Computed values

Compound, Symmetry, System, measured, Theory, Remark, Result
beta-Al9Mn3Si, -, -, -, r2SCAN, -, asymptotic Curie temperature 561 K
BaCm2O4, Pnma, -, -, r2SCAN, -, occupation n_2p per O atom 4.9; occupied O 2p band center relative to the valence band maximum -2.62 eV
Ba2ZnAsBi, P21/m, -1% biaxial strain in the (010) plane, -, PBEsol, -, strain-induced change in total energy 1.227 meV per atom; mean in-plane stress (negative in compression) -0.516 GPa
Bi2Te3(0001) [R-3m]/AlGaN2(100) [Pmc2_1] [wurtzite (11-20)] interface, -, -, -, r2SCAN+rVV10 with HSE06 band edges, -, valence band offset Ev(Bi2Te3) − Ev(AlGaN2) 0.828 eV; conduction band offset Ec(Bi2Te3) − Ec(AlGaN2) -3.30 eV
In2Te5(II), -, -, -, r2SCAN+rVV10, -, shortest In–Te distance 2.74 Å; Te–Te nearest-neighbor distance 2.91 Å
NpKCs2F6, R-3m, -, -, r2SCAN shifted to the HSE06 gap, -, index of refraction at 589 nm for light polarized perpendicular to the c-axis 1.53; refractive index along the c axis at 589 nm 1.50
defect stannite ZnGa2Se4, I-42m, -, "band gap = 2.44 eV (defective stannite, single crystal, 0 K, temperature-dependent optical absorption); ZnGa2Se4 (defect chalcopyrite, I-4): density = 5.21 g/cm³ (structure type marked uncertain)", HSE06, -, "computed smallest direct band-gap energy Eg,dir 2.07 eV; density 5.08 g/cm3; E_hull (compound itself excluded from the hull) 9 meV per atom"
Cd2MgSTe2, P3m1, -, -, PBEsol, doubtful, mean clamped-ion dielectric constant 7.503; static refractive index n(0) averaged over directions 2.739
MgZn2Sb2, P-3m1, -, -, r2SCAN, "metallic, and in good metals electrons carry most of the heat", K/G 2.97; P-wave velocity VP 3.69 km/s; shear wave velocity 1.78 km/s; mean sound speed 2.00 km/s; characteristic Debye temperature Θ 208 K; minimum lattice thermal conductivity κ_min 0.49 W m-1 K-1
Pb2CO6S2, Pnma, -, -, r2SCAN shifted to the HSE06 gap, -, static refractive index n(0) 2.07; electronic part of the relative permittivity (εel) 4.29; refractive index at 589 nm 2.14; long-wavelength birefringence 0.118; birefringence at a wavelength of 589 nm 0.140; Abbe number Vd 23
orthorhombic SiSe2, -, -, -, r2SCAN+rVV10, -, ⟨V_Bader⟩(Si) 8.3 Å³; ⟨V_Bader⟩(Se) 37.8 Å³
Au3PtPd12, P4/mmm, -, -, r2SCAN, -, total DOS at the Fermi energy calculated with SOC 1.22 per eV per atom
fluor-topaz (Al2SiO4F2), -, at 300 K, -, r2SCAN, -, median mean free path of heat carriers 91 nm; median speed of heat-carrying phonons 5.0 km/s; median phonon lifetime (heat-carrying modes) 15 ps
CaAu5/Si(110) Schottky contact, -, -, -, r2SCAN with HSE06 band edges, this method failed its lab check, Schottky barrier to the conduction band 0.67 eV; Schottky barrier to the valence band 0.45 eV
Zn5NiTi4, P4/mmm, -, -, r2SCAN, -, wavelength of the reflectance dip 510 nm; reflectance at the dip 47 %
Ga2MgLa8, Immm, -, -, r2SCAN, -, ρλ along the worst axis 25.0 ×10⁻¹⁶ Ω m²
CuV3Ta2, P6_3/mmc, -, -, r2SCAN, -, main component Vzz of the EFG tensor at Ta -4.96 ×10²¹ V/m²; electric field gradient asymmetry η at the tantalum nucleus 0.00; magnitude of the Ta quadrupole coupling constant 380 MHz; highest-frequency Ta NQR line 81.4 MHz; main component Vzz of the EFG tensor at V 3.36 ×10²¹ V/m²; electric field gradient asymmetry η at the vanadium nucleus 0.56
a-Zr0.8Hf0.2O2 in contact with GaN, -, -, -, r2SCAN, a learned potential made the glass, insulator mass density ρ 6.106 g/cm3; ε∞ of the gate dielectric 4.510
Mo2WKTe3, P2_1/m, -, -, "phonons alone in r2SCAN, at 300 K", -, r2SCAN electron mean free path at 300 K 3.4 nm
Zn3HgSe4, Pmn2_1, mercury vacancy defect, -, r2SCAN+rVV10 with HSE06 band edges, further charges may be stable, (-1/-2) level relative to the valence band maximum 0.59 eV; (-1/-2) level's depth below the conduction band minimum 1.11 eV
Fr4SeS5, Cm, -, -, PBEsol, -, formation energy -0.80 eV/atom
zinc-blende BiGa, -, -, -, the RPA on formation and cohesion (on r2SCAN's orbitals), -, atomisation energy per atom within the random phase approximation (RPA) 2.62 eV/atom; formation energy in the random phase approximation 0.00 eV/atom
NaRhS2O8, C2/m, -, -, r2SCAN+rVV10, -, net spin moment 0.00 μ_B/atom
In3PdSr2, P6_3/mmc, -, -, r2SCAN, -, L* 78; CIELAB a* 0.00; b* (CIELAB color) -2; C* (CIELAB color) 2